Simulation summary

## CdAl₄Sb₄S in R3m, calculated at 600 K
r2SCAN+rVV10 results
a-axis phonon thermal conductivity κph: 6.3 W/m-K
κph ∥ b: 6.3 W/m-K
κL along c: 3.3 W/m-K

## RhPd in R3̄m
r²SCAN results
real part of the dielectric constant at a wavelength of 633 nm: -29
imaginary dielectric function ε2(633 nm): 26

## La(CN₂)Cl in P2₁/m
r²SCAN results
centroid of the La-projected phonon DOS: 118 cm-1
centroid of the C-projected phonon DOS: 862 cm-1
centroid of the N-projected phonon DOS: 569 cm-1
centroid of the Cl-projected phonon DOS: 170 cm-1

## Ni₂Pd₉Bi in P4/mmm
r²SCAN results
electronic density of states N(EF) with SO coupling: 0.88 per eV per atom

## NbMoSiC₃ in P3m1
PET-OMat-S (machine-learned potential) results
ΔHf: 0.24 eV/atom

## ThCuIn in F4̄3m
r²SCAN results
mean atomic volume: 24.6 Å^3/atom

## AgAlTe2 in I-42d
r2SCANh results
mean atomic volume: 30.6 Å^3/atom
lab value: volume = 29.31 Å³/atom (diffraction)

## NiMnO₂(OH) in Cmc2₁
r2SCAN+U results
electron effective mass mn* (density of states): 2.3 mₑ
effective conduction band density of states (300 K): 9e+19 cm⁻³
energy separation to the next conduction band of the same spin: 0.03 eV
mh*: 2.7 mₑ
valence-band density-of-states effective mass: 6.3 mₑ
VB effective density of states at room temperature: 4e+20 cm⁻³

## CuNiSnO₄ in Imma
r2SCAN+U results
absolute local spin moment on Cu including SOC: 0.73 Bohr magnetons
absolute local spin moment on Ni including SOC: 1.68 Bohr magnetons

## Ba2InGaS5 in Cmc21, holes
r2SCAN+SOC results
(PF/τ)_max (300 K): 4.7 ×10¹⁰ W/(m K² s)
(PF/τ)_max (600 K): 10 ×10¹⁰ W/(m K² s)
(PF/τ)_max (900 K): 16 ×10¹⁰ W/(m K² s)

## BaAgAuGeSe₄ in C2
r2SCAN+SOC results
remark: The undoped crystal's own electrons and holes change the coefficient by 10 μV/K or more up to 10¹⁸ per cm³ at 600 K and up to 10¹⁹ at 900 K, and the second set's often at heavier doping and lower temperature too. Those values hang on the gap, and on giving electrons and holes the same relaxation time. r2SCAN usually makes a gap too narrow. HSE06 gives these bands a gap of 0.81 eV
intrinsic Seebeck coefficient along the direction of highest electrical conductivity at room temperature: 400 uV/K
intrinsic Seebeck coefficient along the direction of highest electrical conductivity at 600 K: 224 uV/K
intrinsic Seebeck coefficient along the direction of highest electrical conductivity at 900 K: 165 uV/K
Seebeck coefficient S of the undoped material at room temperature along the axis of second-highest conductivity: -104 uV/K
Seebeck coefficient S of the undoped material at 600 K along the axis of second-highest conductivity: -65 uV/K
Seebeck coefficient S of the undoped material at 900 K along the axis of second-highest conductivity: -42 uV/K

## BaGa₄O₇ in Pmn2₁, N_O, 4b (0.23, 0.85, 0.36)
r2SCAN with HSE06 band edges results
zero-phonon energy for electron capture at a centre of charge 0: 2.53 eV
relaxation energy E_rel (electron capture, initial charge 0): 1.34 eV
mean phonon energy ħω for electron capture at q = 0: 49 meV
lower-bound estimate of the Huang–Rhys parameter S for electron trapping in charge state 0: 27.2
classical energy barrier to non-radiative electron capture by the defect in charge state 0: 0.26 eV
emission peak energy for radiative electron capture in charge state 0: 1.19 eV